1. ZnBeS2 (space group Pmc21): DFT (r2SCAN) G-modulus 48 GPa, elastic modulus 122 GPa
2. ScAl5 (space group Cmmm): DFT (r2SCAN) G-modulus 53.5 GPa, elastic modulus 134 GPa, Poisson's ratio ν 0.25, ρ 2.96 g/cm3, bulk modulus (K) 90.8 GPa, universal anisotropy 0.42
3. CaLaSi4 (space group I-4m2): DFT (r2SCAN) G-modulus 46.7 GPa, elastic modulus 116 GPa, Poisson's ratio ν 0.24, ρ 3.77 g/cm3, bulk modulus (K) 71.4 GPa, universal anisotropy 0.28
4. CuIn5Se8 (space group C2): r²SCAN+rVV10 G-modulus 17.9 GPa, elastic modulus 46.1 GPa, Poisson's ratio ν 0.29, ρ 5.49 g/cm3, bulk modulus (K) 35.9 GPa, universal anisotropy 1.2
5. Ba3Ga4 (space group Immm): DFT (r2SCAN) G-modulus 14.2 GPa, elastic modulus 36.3 GPa, Poisson's ratio ν 0.28, ρ 5.01 g/cm3, bulk modulus (K) 27.0 GPa
6. Mg2Ag3Zn3 (space group Pmmm): DFT (r2SCAN) G-modulus 27.6 GPa, elastic modulus 74.5 GPa, Poisson's ratio ν 0.35, ρ 7.20 g/cm3, bulk modulus (K) 81.1 GPa, universal anisotropy 6.5
7. In3S4 (space group Fd-3m): DFT (r2SCAN) G-modulus 11.3 GPa, elastic modulus 32.0 GPa, Poisson's ratio ν 0.41, ρ 4.66 g/cm3, bulk modulus (K) 61.5 GPa, universal anisotropy 1.2
8. Cu2ZrIn (space group Fm-3m): DFT (r2SCAN) G-modulus 56 GPa, elastic modulus 148 GPa
9. Ga2AsSe4 (space group P4/nnc): r²SCAN+rVV10 G-modulus 23.1 GPa, elastic modulus 55.2 GPa, Poisson's ratio ν 0.20, ρ 5.06 g/cm3, bulk modulus (K) 28.9 GPa, universal anisotropy 0.48
10. Sc3Zr6C8 (space group P1): DFT (r2SCAN) G-modulus 134 GPa, elastic modulus 320 GPa
11. InTi5S8 (space group C2/m): DFT (r2SCAN) G-modulus 39.2 GPa, elastic modulus 97.6 GPa, Poisson's ratio ν 0.24, ρ 3.85 g/cm3, bulk modulus (K) 62.9 GPa, universal anisotropy 0.36
12. hR24-WB3 (space group R-3m): DFT (r2SCAN) G-modulus 254 GPa, elastic modulus 595 GPa
13. copper disulfide (space group Pnnm): DFT (r2SCAN) G-modulus 34.8 GPa, elastic modulus 92.0 GPa, Poisson's ratio ν 0.32, ρ 4.32 g/cm3, bulk modulus (K) 85.7 GPa, universal anisotropy 0.74; vs expt.: CuS2 (Pa-3): bulk modulus = 99 GPa (powder, synchrotron X-ray diffraction in a diamond anvil cell to 29.6 GPa); CuS2 (pyrite type, Pa-3): density = 4.24 g/cm³
14. RbHfAsSe (space group P21/m): DFT (r2SCAN) G-modulus 30 GPa, elastic modulus 75 GPa
15. Mg4Au2Zn (space group R-3m): DFT (r2SCAN) G-modulus 27.9 GPa, elastic modulus 73.7 GPa, Poisson's ratio ν 0.32, ρ 6.96 g/cm3, bulk modulus (K) 69.1 GPa, universal anisotropy 1.3
16. DyMn12 (space group I-4m2): DFT (r2SCAN) G-modulus 61.4 GPa, elastic modulus 141 GPa, Poisson's ratio ν 0.15, ρ 6.61 g/cm3, bulk modulus (K) 67.2 GPa, universal anisotropy 0.32